Calculated properties

* LaPd₁₀Pt₂ (space group Fmmm, orthorhombic): r2SCAN calculated E_gap 0.00 eV
* RaSrSTe (space group R3m, rhombohedral), uniaxial strain ∥ [0001]: +1%: PBEsol calculated E_gap 1.53 eV
* ordered ZnSe₀.₇₅Te₀.₂₅ (space group P3m1, trigonal): r2SCAN calculated E_gap 1.04 eV
* CrZr₃S₆ (space group R3̄, rhombohedral): HSE06 calculated E_gap 0.00 eV
* Sc₃PoI₇ (space group P3m1, trigonal): r2SCAN+rVV10 calculated E_gap 1.75 eV
* LuScS₂BrCl (space group Pmm2, orthorhombic): vdW-DF calculated E_gap 2.13 eV
* CoPt₃Mn₄ (space group C2/m, monoclinic): HSEsol (remark: not the ground state) calculated E_gap 0.00 eV
* Ca3Cu2Ge3O12 (space group Ia-3d): r2SCAN+rVV10 calculated E_gap 1.45 eV
* RbLi₂YCl₆ (space group R3̄, rhombohedral): DD-RSH-CAM calculated E_gap 9.07 eV
* ZrCoSi (space group Pnma), -1.2% biaxial strain in the (010) plane: HSE06 calculated E_gap 0.00 eV
* Pd₆Pt₃Ga (space group P2₁/m, monoclinic): r2SCAN calculated E_gap 0.00 eV
* delafossite AuAlO₂ (space group R3̄m, rhombohedral): HSE06 calculated E_gap 1.74 eV
* InBPSb (space group P3m1, trigonal), uniaxial strain ∥ [11̄00]: -2.4%: PBEsol calculated E_gap 0.00 eV
* Ra2La2Mn4O11 (space group Cmmm): HSE06 calculated E_gap 1.64 eV
* CsAmSe2 (space group R-3m): HSE06 calculated E_gap 1.04 eV
* BaIrO5 (space group P-1): HSE06 calculated E_gap 1.40 eV
* BiAsO₃ (space group Pc, monoclinic): DD-RSH-CAM with spin-orbit coupling calculated E_gap 4.21 eV
* CoPtCu10 (space group C2/m), at 3 GPa: HSE06 calculated E_gap 0.00 eV
* RbTaS₂ (space group P6₃/mmc, hexagonal): r2SCAN calculated E_gap 0.80 eV
* Sn₂Ge (space group P4₂/ncm, tetragonal): r2SCAN calculated E_gap 0.53 eV
* Li₃B₂ (space group R3̄m, rhombohedral): r2SCAN+rVV10 calculated E_gap 0.00 eV
* RhPdAuSn (space group Pmmm, orthorhombic): HSE06 calculated E_gap 0.00 eV
* Mg₂PdAg (space group P4/mmm, tetragonal): LDA+U calculated E_gap 0.00 eV
* Gd₄NCl₅ (space group C2/m, monoclinic): HSE06 calculated E_gap 0.22 eV
* RuCo₂IrRh₂Al₆ (space group Fmm2, orthorhombic): HSEsol calculated E_gap 0.00 eV
* ordered Rb₀.₅K₀.₅Au₂P (space group I4̄, tetragonal): GW (G0W0@r2SCAN) calculated E_gap 0.95 eV
* AgHg₂GaSe₄ (space group I4̄, tetragonal): HSE06 calculated E_gap 0.51 eV
* C15H12AuNO2 (space group P-1): HSE06 calculated E_gap 3.25 eV
* Zn (space group Fm3̄m, cubic), non-spin-polarized: r2SCAN calculated E_gap 0.00 eV; vs observed: Zn (P63/mmc): band gap = 0 eV (a metal, no gap)
* Na₂SrAsF (space group P4/mmm, tetragonal): evGW0@r2SCAN calculated E_gap 1.79 eV
* Ti₃TaIn₂ (space group P4/mmm, tetragonal), external pressure of 2.5 GPa: PBEsol calculated E_gap 0.00 eV
* perovskite LaWN₃: HSE06 calculated E_gap 2.03 eV; vs observed: band gap = 1.2 eV (powder)